Simulation summary

wolframite-type nickel molybdate, -2% biaxial strain in the (001) plane by HSE06 → largest single-site spin moment (m_max) 1.718 μB, elastic strain energy 8.169 meV atom⁻¹, average in-plane stress (σxx + σyy)/2 (tensile > 0) -6.038 GPa; vs measured: unstrained NiMoO4 (C2/m): ordered moment 1.45 μB (for Ni, 1.5 K, neutron powder diffraction)
Tl/BAs(110) Schottky contact by r²SCAN → energy per unit interface area 1.10 J/m^2
stannite CoCu2GeSe4 by r2SCAN shifted to the HSE06 gap → refractive index extrapolated to infinite wavelength 3.25, electronic part of the relative permittivity (εel) 10.5, n at 589 nm 3.71, long-wavelength refractive-index anisotropy 0.140, birefringence Δn at 589 nm 0.911, photon energy at which the direct absorption coefficient reaches 1 μm⁻¹ 1.41 eV
V3ZrO9 (space group Cc) by r2SCAN+U → valence band effective density of states Nv at 300 K 3.4e+20 cm⁻³, energy offset ΔE to the next same-spin valence band 0.00 eV, energy offset to the valence-band maximum of the other spin channel 2.41 eV
P4/mmm PdHg(101) on Pbcn MgNb2O6(110) by r2SCAN+rVV10 (remark: this method failed a lab check: work of separation) → ideal work of separation 0.65 J/m^2
P2_13 RuSi(110)/C2/m MgV2O6(001) by r2SCAN+rVV10 with HSE06 band edges → barrier height for holes going from RuSi to MgV2O6 3.24 eV, barrier height for electrons going from MgV2O6 to RuSi -0.05 eV
SrBaS2 (space group R-3m), negative charge carriers (e⁻) by HSE06+SOC → (PF/τ)_max (300 K) 10 ×10¹⁰ W/(m K² s), (PF/τ)_max (600 K) 29 ×10¹⁰ W/(m K² s), (PF/τ)_max (900 K) 52 ×10¹⁰ W/(m K² s)
ZnCu2Ba6 (space group Immm) by r²SCAN → atomic volume 41.3 Å³/atom
LaMg2PtSi (space group I4mm) by r²SCAN → unscreened Drude plasma energy 4.39 eV, smallest principal Drude plasma energy ħω_p 4.16 eV, lowest plasmon energy ħω_pl 12.72 eV, localised surface plasmon Q factor (−ε1/ε2) for 633 nm light 0.28, solar absorptance αs (opaque) 43 %, light transmittance τv of a 10 nm layer 26 %
RbHf2P3O12 (space group R-3c), at 300 K by r²SCAN → frequency below which phonons contribute 50% of κL 62 cm-1, frequency below which phonons contribute 90% of κL 194 cm-1
GaZn2AgSe4 (space group I-42m), at 300 K by r²SCAN → wavenumber below which modes carry 50% of the heat in a polycrystal with 100 nm grains 53 cm-1, wavenumber below which modes carry 90% of the heat in a polycrystal with 100 nm grains 109 cm-1
NiTbGe3 (space group Cmmm), (001) facet, top layer NiGe2, then TbGe and, on the other side, top layer TbGe, then NiGe2 by r²SCAN → avg. surface energy γs 1.44 J/m^2, tensile surface stress averaged over both faces and all in-plane directions 1.5 N/m
Mg4P6N12Te (space group I-43m) by r2SCAN+SOC → energy separation between the VBM and the split-off band 0.38 eV, spin-orbit-induced spin splitting in the valence band 0.00 meV, SOC-induced conduction-band spin splitting 0.00 meV
TmCsS2 (space group R-3m), fluorine atom occupying a sulfur lattice site (F_S), in the growth that favours it most by r2SCAN+rVV10 with HSE06 band edges → defect formation energy E^f for a mid-gap Fermi level -0.41 eV
Y6CN2S2 (space group C2/m) by r²SCAN → real relative permittivity (n² − k²) at 633 nm 2.6, Im(ε) at 633 nm 7.6
AgCu8 (space group I4/mmm) by r²SCAN → density of states at the Fermi level 0.29 per eV per atom
PdRh3Ba8 (space group R-3m) by r2SCAN+rVV10 → principal EFG component Vzz at the Rh site -3.20 ×10²¹ V/m², EFG asymmetry parameter η at the Rh site 0.11, principal EFG component Vzz at the Pd site -4.02 ×10²¹ V/m², EFG asymmetry parameter η at the Pd site 0.00, Pd NQCC (absolute value) 64.2 MHz, Pd NQR frequency ν_NQR (highest line) 19.3 MHz
SnSiGe2 (space group C222), neutral tin-on-germanium antisite defect (Sn_Ge) (site 1 of 2), 24-atom cell, from the pure elements by HSE06 (remark: doubtful: it includes the strain energy of another functional's geometry) → defect formation energy 0.34 eV
In4Te2SeS (space group R3m) by r2SCAN+D3(BJ) → bulk modulus B0 26 GPa
NbTaScO6 (space group P4_2nm) by HSE06 → electronic part of the relative permittivity (εel) 5.00, refractive index (RI) 2.24, optical birefringence 0.121, sub-bandgap reflectance 0.146, electronic polarizability 14.6 Å³ per formula unit
InAs0.75P0.25/GaSb heterostructure, strained to GaSb (001) by HSE06+SOC → barrier height for electrons going from InAs0.75P0.25 to GaSb 0.757 eV, barrier height for holes going from InAs0.75P0.25 to GaSb -0.603 eV, theoretical band gap Eg of InAs0.75P0.25 0.435 eV, theoretical band gap Eg of GaSb 0.589 eV
UGa2 (space group P6/mmm) by r²SCAN → closest Ga–Ga contact distance 2.45 Å, minimum U–Ga interatomic distance 3.19 Å
Na3VO2(HIO6)·5H2O (space group P-1) by r2SCAN+rVV10 → atomic volume 9.6 Å³/atom
Ta2BaCs2O7 (space group I4/mmm) by r2SCAN shifted to the HSE06 gap → photon energy at which the direct absorption coefficient reaches 1 μm⁻¹ 4.65 eV, theoretical E_onset − Eg 1.09 eV, photon energy at which the direct absorption coefficient reaches 10 μm⁻¹ 5.17 eV, α at 589 nm (direct transitions only) 0.00 per μm, theoretical maximum power conversion efficiency of a 0.5 μm thick solar cell from direct absorption 0.0 %
Cu2ZnGeSe2S2 (space group Pmn21), interstitial H by HSE06 → (+1/-1) thermodynamic transition level above the valence band edge 0.92 eV, (+1/-1) thermodynamic transition level below the conduction band edge 0.53 eV
In3Cu7 (space group P-1) by r²SCAN → density of states at the Fermi level 0.23 per eV per atom
Zn2RbCsP2 (space group P-3m1) by r²SCAN → ρ 4.175 g/cc, average nearest-neighbor distance 2.801 Å, lattice parameter a 4.090 Å, length of lattice vector c 11.29 Å, mean distance between the rubidium site and the 12 closest atoms 3.601 Å
SrCo2GeN (space group Cmcm) by r²SCAN → elastic modulus c11 179 GPa, elastic modulus c12 48.9 GPa, elastic modulus c13 86.3 GPa, elastic modulus c22 242 GPa, elastic modulus c23 43.8 GPa, elastic modulus c33 194 GPa
RhLi2 (space group P6/mmm) by r²SCAN → C_abs/V of a small sphere in water (400–700 nm) 11 μm²/μm³, C_abs/V of a small sphere in water (700–1350 nm) 2.1 μm²/μm³
HZO (space group Pc), scandium-gallium pair (Sc_Hf–Ga_Hf), an ordered alloy by HSE06 (remark: Ga_Hf–Sc_Hf(-4) can rearrange into a lower defect; some electrons of Ga_Hf–Sc_Hf(-4) may be the host's own; the host may rearrange around Ga_Hf–Sc_Hf(-4); some electrons of Ga_Hf(-3) may be the host's own; the host may rearrange around Ga_Hf(-3)) → binding energy Eb (Ga_Hf (q = -3) + Sc_Hf (q = -1) ⇌ (Ga_Hf–Sc_Hf) (q = -4), positive = bound) -0.32 eV
TmPt2Sn (space group P63/mmc) by r²SCAN → lightness (L*) 73, colour parameter a* 6, color parameter b* 15, CIELAB chroma C* 16
Ga4Cu4Pd4Ti2ZrHf (space group I-42m), at 2.5 GPa by PET-MAD-S 1.6 (machine-learned potential) → atomic volume 14.6 Å³/atom